r²SCAN gives BaPdO(AsO4) [C2/c] (remark: Some of its fitted couplings may be false, so none of these values can be relied on) a mean-field transition temperature TMF of 83 K, a θCW of -16 K, a magnon band width of 247 meV and a maximum spin wave speed c_max of 110 km s⁻¹.
r2SCAN+U predicts that yavapaiite-type BaMo(PO4)2 has a mean-field transition temperature TMF of 26 K, a θCW of -28 K, a magnon band width of 6.9 meV and a maximum spin wave speed c_max of 5.4 km s⁻¹. Measurements on BaMo(PO4)2 (C2/m) find a Curie-Weiss temperature of -111 K (give or take 11, from the magnetic susceptibility, on a polycrystal).
r²SCAN gives the rubidium cobalt selenide Rb2CoSe2 [Ibam] a mean-field transition temperature TMF of 369 K, a θCW of -355 K, a magnon band width of 70 meV and a maximum spin wave speed c_max of 34 km s⁻¹.
r²SCAN predicts that the strontium iron rhodium oxide Sr3Fe2RhO9 [P4/mmm] has a mean-field transition temperature TMF of 885 K, a θCW of 885 K and a magnon band width of 225 meV.